{"formula": "Zn2CrN3", "sg": "Cmc21", "xc": "r2SCAN", "plasma frequency [eV]": 0.84, "rms Fermi velocity [×10⁵ m/s]": 1.50, "resistivity times mean free path [×10⁻¹⁶ Ω m²]": 113, "lowest plasma frequency [eV]": 0.56, "highest plasma frequency [eV]": 1.04, "resistivity times mean free path along best axis [×10⁻¹⁶ Ω m²]": 79.5}
{"formula": "Rh3InSnSe2", "sg": "R-3m", "xc": "r2SCAN", "plasma frequency [eV]": 1.75, "rms Fermi velocity [×10⁵ m/s]": 3.31, "resistivity times mean free path [×10⁻¹⁶ Ω m²]": 60.3, "lowest plasma frequency [eV]": 1.68, "highest plasma frequency [eV]": 1.79, "resistivity times mean free path along best axis [×10⁻¹⁶ Ω m²]": 58.3}
{"formula": "orthorhombic Ba₂HgS₅", "sg": "Pnma", "xc": "r2SCAN+rVV10 shifted to the HSE06 gap", "computed onset above band gap [eV]": 0.15, "onset of direct absorption at 10 per μm [eV]": 4.09, "direct absorption at 589 nm [per μm]": 0.00, "efficiency of an ideal solar cell 0.5 μm thick by direct absorption [%]": 6.2}
{"formula": "tetragonal Rh₂IrZn", "sg": "P4/mmm", "xc": "r2SCAN", "mean Bader charge (Rh) [e]": -0.17, "mean Bader charge (Ir) [e]": -0.05, "mean Bader charge (Zn) [e]": 0.38}
{"formula": "α-diniobium carbide", "sg": "Pnma", "case": "dilute Cu dopant", "xc": "r2SCAN", "remark": "it replaces Nb; with a chemical potential of -0.29 eV for the replaced atom", "heat of solution from its element [eV]": 2.60}
{"formula": "C12H18ClIrO", "sg": "P-1", "xc": "r2SCAN+rVV10", "electrons per atom (filled shells, Ir 5d)": 7.4, "band centre from the valence band top (filled shells, Ir 5d) [eV]": -2.76, "electrons per atom (filled shells, H 1s)": 0.7, "band centre from the valence band top (filled shells, H 1s) [eV]": -5.19, "electrons per atom (filled shells, C 2p)": 2.9, "band centre from the valence band top (filled shells, C 2p) [eV]": -5.18}
{"formula": "trigonal LaCu₂P₂", "sg": "P-3m1", "xc": "r2SCAN", "wavelength (dip in reflectance) [nm]": 660, "reflectance (dip in reflectance) [%]": 32}
{"formula": "Fm-3m TiN(100) covered by Pmmn Cu₃Al(021), lattice match 2", "xc": "r2SCAN+rVV10", "work of separation [J/m²]": 1.61, "shortest distance across [Å]": 2.07, "contact potential [eV]": 2.03}
{"formula": "tetragonal Ba₂CuO₂I₂", "sg": "I4/mmm", "xc": "HSE06", "computed band gap [eV]": 1.62}
{"formula": "Li2UON2", "sg": "P4/mmm", "xc": "HSE06", "computed least direct gap [eV]": 0.70}
{"formula": "bct indium", "case": "+1.6% uniaxial strain along [110]", "xc": "vdW-DF2", "volume [Å³ per atom]": 34.5, "measured": "unstrained In (I4/mmm): volume = 25.49 Å³/atom (diffraction)"}
{"formula": "rhombohedral Zr₃Te₄", "sg": "R-3m", "xc": "r2SCAN+rVV10", "formation energy [eV per atom]": -0.85}